[r²SCAN] BiGaO3 [P4mm]: energy above hull = 35 meV/atom, cohesive energy = 4.40 eV/atom, density = 8.46 g/cm³, formation energy with spin-orbit coupling = -1.570 eV/atom
[r2SCAN+U+rVV10] RbTlNiCl6 [P312]: energy above hull = 27 meV/atom, density = 3.54 g/cm³, formation energy with spin-orbit coupling = -1.222 eV/atom
[r²SCAN] Sr2ZrTiO6 [I4/m]: energy above hull = 14 meV/atom, cohesive energy = 6.61 eV/atom, density = 5.28 g/cm³
[r²SCAN] CmSiBO5 [P31]: energy above hull = 0.0 meV/atom, cohesive energy = 6.75 eV/atom, density = 6.87 g/cm³, net moment = 2.33 μB per formula unit, formation energy with spin-orbit coupling = -3.133 eV/atom
[r2SCAN+rVV10] RbCuZrSe3 [P21/m]: energy above hull = 12 meV/atom, cohesive energy = 4.49 eV/atom, density = 5.10 g/cm³
[r²SCAN] K2Mg(CO3)2 [R-3m]: energy above hull = 0.0 meV/atom, cohesive energy = 5.30 eV/atom, density = 2.80 g/cm³; vs experiment: density = 2.671 g/cm³ (single crystal)
[r²SCAN] KAl9O14 [P21/c]: energy above hull = 16 meV/atom, cohesive energy = 6.26 eV/atom, density = 3.24 g/cm³
[r2SCAN+rVV10] BaCu [R-3m]: energy above hull = 0.0 meV/atom, cohesive energy = 3.20 eV/atom, density = 4.79 g/cm³
[r2SCAN+rVV10] antiperovskite Sr3PN [Pm-3m]: energy above hull = 61 meV/atom, cohesive energy = 3.86 eV/atom, density = 4.02 g/cm³
[r²SCAN] LiHfON [P4/mmm]: energy above hull = 36 meV/atom, cohesive energy = 6.25 eV/atom, density = 8.74 g/cm³, formation energy with spin-orbit coupling = -2.356 eV/atom
[r2SCAN+U] In2WO4 [P-3m1]: energy above hull = 228 meV/atom, density = 5.86 g/cm³
[r²SCAN] ZrSn2O6 [P-31m]: energy above hull = 99 meV/atom, cohesive energy = 5.64 eV/atom, density = 6.41 g/cm³, formation energy with spin-orbit coupling = -2.389 eV/atom
[r2SCAN+rVV10] (N2H5)2(C6O4Cl2) [P21/c]: energy above hull = 303 meV/atom, cohesive energy = 4.36 eV/atom, density = 1.91 g/cm³
[r2SCAN+U] FrFe(SeO4)2 [R-3]: energy above hull = 0.0 meV/atom, density = 4.56 g/cm³, formation energy with spin-orbit coupling = -1.232 eV/atom
[r2SCAN+rVV10] Tl3SmSb2Se6 [C2/m] (remark: 4f levels left out): energy above hull = 6 meV/atom, density = 7.14 g/cm³, formation energy with spin-orbit coupling = -0.754 eV/atom
[r²SCAN] RuAsP [Pmn21]: energy above hull = 6 meV/atom, cohesive energy = 4.75 eV/atom, density = 7.30 g/cm³; vs experiment: RuAsP (loellingite, Pnnm): density = 7.41 g/cm³ (298 K)
[r2SCAN+rVV10] BiTeCl [P63mc]: energy above hull = 0.0 meV/atom, cohesive energy = 2.84 eV/atom, density = 6.23 g/cm³, formation energy with spin-orbit coupling = -0.641 eV/atom; vs experiment: formation enthalpy = -165.2 kJ/mol, or -0.5709 eV/atom (298 K, from decomposition vapour pressure data)
[r2SCAN+rVV10] KTl5Cl6 [C2/m]: energy above hull = 32 meV/atom, cohesive energy = 3.08 eV/atom, density = 5.53 g/cm³, formation energy with spin-orbit coupling = -1.288 eV/atom
[r2SCAN+U] Sr3PuO6 [R-3]: energy above hull = 0.0 meV/atom, density = 5.79 g/cm³
[r2SCAN+rVV10] RbGeSbS4 [P21/c]: energy above hull = 0.0 meV/atom, cohesive energy = 3.56 eV/atom, density = 3.53 g/cm³, formation energy with spin-orbit coupling = -0.703 eV/atom
[r²SCAN] Sr3Be2O5 [P21/c]: energy above hull = 3 meV/atom, cohesive energy = 5.70 eV/atom, density = 4.31 g/cm³
[r2SCAN+U+rVV10] CuOs2F12 [P-1]: energy above hull = 0.0 meV/atom, density = 5.91 g/cm³, formation energy with spin-orbit coupling = -1.957 eV/atom
[r²SCAN] YAlTeO6 [P-31c]: energy above hull = 0.0 meV/atom, cohesive energy = 5.60 eV/atom, density = 5.28 g/cm³, formation energy with spin-orbit coupling = -2.588 eV/atom
[r²SCAN] Ga3Al2P3S3 [Pmm2]: energy above hull = 37 meV/atom, cohesive energy = 3.97 eV/atom, density = 3.22 g/cm³